crystal	symmetry	system	expt.	functional	remark	result
Ti₆CN₂	P4₂/mnm	-	-	PBEsol+DMFT at 600 K with a fixed double counting, paramagnetic	-	charge gap of the paramagnetic DMFT solution 0.0 eV; DMFT mass enhancement 1/Z 1.17; Sommerfeld coefficient γ per formula unit from DMFT 11.9 mJ/(mol K²); instantaneous local moment from dynamical mean-field theory 1.572 μ_B; DMFT persistent local moment 0.09 μ_B
intermetallic Ba₄SrAu₄	C2/m	-	-	r²SCAN	-	ΔH_f -0.69 eV/atom
Al₀.₇₂Si₀.₂₂Ba₀.₀₆O₁.₅₈ glass	-	-	-	r2SCAN+rVV10	a learned potential made the glass	high-frequency dielectric constant ε_∞ 2.67; ε_s 7.81
Nb₅Si₂Sb	I4/mcm	-	-	r²SCAN	-	unscreened Drude plasma energy 4.12 eV; minimum principal-axis bare plasma energy ħω_p,min 3.98 eV; lowest plasmon energy 19.75 eV; solar absorptance α_s (opaque) 42 %; light transmittance τ_v of a 10 nm layer 26 %; bandwidth of hyperbolic dispersion 0.00 eV
Ba₂ZnO₂Cl₂	C2/m	-	-	GGA-PBEsol	-	static dielectric constant 12.3
intermetallic Y₃Au₂In	P4/mmm	+2% biaxial strain parallel to (100)	-	MS-B86bl	-	volume 24.8 Å³ per atom
RbGeBr₃ (rubidium germanium bromide)	Pna2₁	-	-	r2SCAN+rVV10 and r2SCAN	signs depend on the cell's orientation	piezoelectric modulus e15 -0.15 C/m2; piezoelectric modulus e24 -0.09 C/m2; piezoelectric modulus e31 -0.09 C/m2; piezoelectric modulus e32 -0.08 C/m2; piezoelectric modulus e33 -0.36 C/m2
thallium copper tantalum sulfide Tl₃Cu₃Ta₂S₈	C2	antisite Cu on the Ta sublattice, optimal growth conditions for forming the defect	-	r2SCAN+rVV10 with HSE06 band edges	-	charge-state -3 formation energy (E_F at the VB maximum) 5.32 eV; charge-state -4 formation energy (E_F at the VB maximum) 7.23 eV
cesium thallium rhodium bromide Cs₂TlRhBr₆	Fm-3m	-	-	r2SCAN+rVV10	-	mean Bader charge on cesium atoms 0.86 e; mean Bader charge on thallium atoms 0.73 e; mean Bader charge on rhodium atoms 0.71 e; mean Bader charge on bromine atoms -0.53 e
Mg2HgSe3	Cc	Se on Hg's site	-	r2SCAN+rVV10 with HSE06 band edges	further charges may be stable	0–0 transition energy for electron capture starting from charge state +1 1.53 eV; Franck–Condon relaxation energy on electron trapping by the +1 charge state 0.68 eV; average phonon energy ⟨ħω⟩ for electron trapping at a defect of charge +1 23 meV; lower bound on the electron–phonon coupling strength (Huang–Rhys S) for electron capture at defect charge +1 30.0; classical ΔE_b for nonradiative electron capture at charge +1 0.27 eV; luminescence peak if a centre of charge +1 captures an electron radiatively 0.85 eV
HfGeTe (2L)	-	-	-	r2SCAN+rVV10	this method failed a lab check: work of separation	separation energy per unit area 0.429 J/m^2
C₁₈H₂₀N₂O₆S₂	C2	-	-	r2SCAN+rVV10	-	carbon 2p occupation number per atom 2.6; C 2p-band center vs. VBM (occupied states) -5.60 eV; hydrogen 1s occupation number per atom 0.6; H 1s-band center vs. VBM (occupied states) -5.82 eV; oxygen 2p occupation number per atom 4.7; O 2p-band center vs. VBM (occupied states) -4.05 eV
ZnGa2O4	Imma	at 300 K	ZnGa2O4 (Fd-3m): thermal conductivity 22.1 W/(m K) (single crystal, 295 K, laser flash diffusivity)	r²SCAN	-	κ_L 20 W/m-K; lattice thermal conductivity κ_pure of isotopically pure material 20 W/m-K; lattice thermal conductivity at a grain size of 100 nm 8.4 W/m-K; phononic thermal diffusivity 6.5 mm²/s; ρc_v 3.08 MJ/(m³ K); heat-capacity-weighted phonon–phonon linewidth in per cent of frequency 1.7
Sc3MgIr4	R-3m	-	-	r²SCAN	-	volume 16.1 Å³ per atom
ordered Ag₂Sn₀.₅Ge₀.₅	P1	-	-	HSEsol	-	volume 18.1 Å³ per atom
Rb₂SCl₄IBr	I4	at the lattice parameters of K₂SCl₄IBr	-	HSE	-	calculated electronic band gap 1.99 eV
intermetallic ZrNiRhIr	Pmmm	-	-	r²SCAN	-	rigidity modulus 112 GPa; elastic modulus 287 GPa; Poisson's coefficient ν 0.29; theoretical density 12.6 g/cm3; incompressibility K 223 GPa; universal anisotropy index (5G_V/G_R + K_V/K_R − 6) 0.43
O₀.₅₅₅₆Na₀.₂₂₂₂Si₀.₂₂₂₂ glass	-	Ti-on-Si substitution, averaged over sites	-	HSE	this method missed its lab check; a learned potential made the glass; HSE06 spreads holes too much in silica	ε_vert(-1→0) − E_VBM 2.94 eV; vertical transition level (-1 → 0), depth below the conduction band minimum 2.28 eV; ε_vert(-2→-1) − E_VBM 1.74 eV; vertical transition level (-2 → -1), depth below the conduction band minimum 3.48 eV
tantalum niobium nitride Ta₂NbN₃	P-62m	(10-11) facet, sites: 2	-	the study of adsorption in the RPA (on RPBE's orbitals and structures)	-	RPA energy of CO bound to a single surface atom minus that at its lowest-energy other site -0.05 eV
In₂AlPAs₂	P3m1	pressurized to 3 GPa	-	HSE12s	-	calculated electronic band gap 1.48 eV
silver indium gallium telluride Ag₂InGaTe₄	I-42m	-	-	HSE06+SOC	-	intrinsic conductivity per unit relaxation time (σ/τ) at T = 300 K 0.00013 ×10¹⁸ per Ω m s; intrinsic conductivity per unit relaxation time (σ/τ) at T = 600 K 0.028 ×10¹⁸ per Ω m s; intrinsic conductivity per unit relaxation time (σ/τ) at T = 900 K 0.23 ×10¹⁸ per Ω m s
Zn2ScAsO6	C2/c	-	-	r²SCAN	-	m*_DOS (electrons) 0.38 mₑ; electron effective density of states (Nc) at 300 K 5.8e+18 cm⁻³; gap to the next-higher conduction band 1.37 eV; hole effective mass m_h* 3.0 mₑ; hole DOS mass m_dh 11 mₑ; 300 K effective density of valence-band states N_V 8.7e+20 cm⁻³
BiAsO4	I41/a	at 600 K	-	r²SCAN	-	κ_L 1.5 W/m-K; lattice thermal conductivity κ_pure of isotopically pure material 1.5 W/m-K; lattice thermal conductivity at a grain size of 100 nm 1.4 W/m-K; phononic thermal diffusivity 0.50 mm²/s; ρc_v 3.01 MJ/(m³ K); heat-capacity-weighted phonon–phonon linewidth in per cent of frequency 5.6
manganese iron germanide Mn₃Fe₃Ge₂	Pmmn	superlattice, 2/2 stacking	-	r²SCAN	doubtful: it includes the strain energy of another functional's geometry	ΔH_f 0.07 eV/atom